DFT results

| Crystal | Symmetry | Case | Functional | Remark | Result | expt. |
|---|---|---|---|---|---|---|
| As1 Ba2 Ga1 O1 | P2_1/m | - | r²SCAN+rVV10 | - | average volume of barium atoms by Bader partitioning 28.0 Å^3; average volume of gallium atoms by Bader partitioning 24.3 Å^3; average volume of arsenic atoms by Bader partitioning 37.7 Å^3; average volume of oxygen atoms by Bader partitioning 16.3 Å^3 | - |
| Hf1 Ir1 O6 Pt1 | Pmn2_1 | - | DFT-r2SCAN | the magnetic order is undecided | largest local moment 0.41 μB; saturation magnetisation μ_0M_s 0.11 T; lowest energy among non-FM spin configurations, referenced to FM 0.0 meV per magnetic atom | - |
| B2 F3 Gd3 O6 | C2/c | - | DFT-r2SCAN | - | ΔEf -3.61 eV atom⁻¹ | - |
| Ni3 O8 Rb8 | C2/m | - | r²SCAN+U | - | calculated direct band gap 1.53 eV | - |
| C16H6Cl2N4 | P2_1/c | - | r²SCAN+rVV10 | - | average volume per atom 11.0 Å3/atom | volume 11.69 Å³/atom (296 K, diffraction) |
| Al2 In1 Ir3 Ru3 Zr3 | Imm2 | - | DFT-r2SCAN | - | average volume per atom 16.0 Å3/atom | - |
| zinc-blende indium arsenide | F-43m | Ta-for-In substitution | r²SCAN+rVV10 with HSE06 band edges | further charges may be stable | N_unpaired (q = +2) 0.00; N_unpaired (q = +1) 1 | - |
| elpasolite K2NaCrF6 | - | - | r²SCAN+U and HSE06 | - | band center of the strongest IR absorption 543 cm^-1; integrated intensity of the strongest infrared absorption band 1266 km/mol; total intensity of the IR-active modes 1964 km/mol; highest longitudinal-optic (LO) polar mode frequency 615 cm^-1 | - |